DFT results

AuPdYMg (space group F-43m) | r²SCAN | minimum optical phonon frequency ω_min at the Γ point (imaginary modes negative) 64.06 cm⁻¹ | linear CTE α_avg (300 K) 17.14 ppm/°C | mean Gruneisen parameter ⟨γ⟩ (300 K) 2.358 | Cp(300 K) 101.36 J/(mol K) | third-law entropy at 298.15 K 177.32 J/(mol K)
PdAuCa2 (space group P4/mmm) | PBEsol | minimum optical phonon frequency ω_min at the Γ point (imaginary modes negative) 27.43 cm⁻¹ | linear CTE α_avg (300 K) 19.14 ppm/°C | mean Gruneisen parameter ⟨γ⟩ (300 K) 1.860 | Cp(300 K) 100.84 J/(mol K) | third-law entropy at 298.15 K 179.84 J/(mol K)
MgBa2SeO6 (space group Fm-3m) | r²SCAN | minimum optical phonon frequency ω_min at the Γ point (imaginary modes negative) 139.6 cm⁻¹ | linear CTE α_avg (300 K) 11.99 ppm/°C | mean Gruneisen parameter ⟨γ⟩ (300 K) 1.821 | Cp(300 K) 202.2 J/(mol K) | third-law entropy at 298.15 K 200.7 J/(mol K)
powellite (calcium molybdate) (CaMoO4) | PBEsol | minimum optical phonon frequency ω_min at the Γ point (imaginary modes negative) 103.0 cm⁻¹ | linear CTE α_avg (300 K) 12.48 ppm/°C | mean Gruneisen parameter ⟨γ⟩ (300 K) 1.246 | Cp(300 K) 115.08 J/(mol K) | third-law entropy at 298.15 K 123.12 J/(mol K); vs measured: linear thermal expansion coefficient = 15.9 10⁻⁶/K (scheelite, polycrystal, 298 to 1123 K, dilatometry), Grüneisen parameter = 0.884 (293 K, Hill average from single-crystal elastic constants), heat capacity = 114.3 J/(mol K) (single crystal, 298 K), standard entropy = 122.6 J/(mol K) (298.15 K, evaluated compilation)